Simulation summary

Crystal & Symmetry & Case & Theory & Remark & Result & measured \\
\hline
calcium chloride hydroxide (Ca(OH)Cl) & P6₃mc & Mn_Ca defect & DD-RSH-CAM & - & (2+/1+) CTL above the VBM 0.86 eV; (2+/1+) CTL below the CBM 8.08 eV; (1+/0) CTL above the VBM 2.32 eV; (1+/0) CTL below the CBM 6.62 eV; (0/3−) CTL above the VBM 8.52 eV; (0/3−) CTL below the CBM 0.42 eV & - \\
LaNiCuAl₂ & P4/nmm & - & r2SCAN & - & lanthanum 5d density of states at the Fermi energy per eV per lanthanum atom 1.17; lanthanum 4f density of states at the Fermi energy per eV per lanthanum atom 0.099; nickel 3d density of states at the Fermi energy per eV per nickel atom 0.62; copper 3d density of states at the Fermi energy per eV per copper atom 0.15; aluminum 3p density of states at the Fermi energy per eV per aluminum atom 0.84 & - \\
RhPdZnGa & P4mm & - & PET-OMat-S (machine-learned potential) & - & shear modulus (VRH average) 51.37 GPa; Young's modulus (Voigt–Reuss–Hill average) 138.6 GPa; stiffness matrix element C11 194.8 GPa; stiffness matrix element C12 137.9 GPa; stiffness matrix element C13 131.3 GPa; stiffness matrix element C33 190.5 GPa & - \\
Cu₂HfTe₃ & C2/m & - & r2SCAN & - & stiffness coefficient c44 25.2 GPa; stiffness coefficient c55 21.1 GPa; stiffness coefficient c66 25.0 GPa; stiffness coefficient c15 13.0 GPa; stiffness coefficient c25 3.6 GPa; stiffness coefficient c35 3.3 GPa & - \\
aluminum (Al) & Fm3̄m & Nᵢ diffusion, fcc & r2SCAN & - & migration barrier for 3D diffusion 1.05 eV & - \\
aluminium selenide (Al₂Se₃) & P2₁/c & - & r2SCAN+rVV10 & - & volume 26.1 Å³/atom & Al2Se3 (Cc): volume = 24.63 Å³/atom (diffraction) \\
β-gallium(II) selenide & - & - & r2SCAN+rVV10 & without LO-TO splitting & maximum zone-center phonon frequency (no LO-TO splitting) 310 cm^-1 & highest zone-centre phonon = 306.4 cm⁻¹ (hexagonal layered (beta), single crystal, Raman scattering) \\
Sr₃Au₂ & R3̄ & - & r2SCAN & - & shear modulus of elasticity 11.3 GPa; Young's modulus 30.1 GPa; Poisson coefficient 0.33; mass density 6.56 g/cm^3; bulk modulus 29.4 GPa; universal anisotropy index (5G_V/GR + KV/KR − 6) 0.17 & - \\
C₇H₅P & Pc & - & HISS & - & calculated Eg 4.00 eV & - \\
Sc₄Nb₂N₃S₃ & C2/c & - & HSE06 & - & calculated Eg 0.00 eV & - \\
lutetium cobaltite perovskite & - & - & HSE06 & - & calculated Eg 3.23 eV & - \\
LaNiCuGa & R3m & - & r2SCAN & - & interband ε2 at 0.5 eV 72; interband ε2 at 0.75 eV 41; interband ε2 at 1 eV 29; interband ε2 at 1.25 eV 23; interband ε2 at 1.5 eV 21; interband ε2 at 2 eV 14 & - \\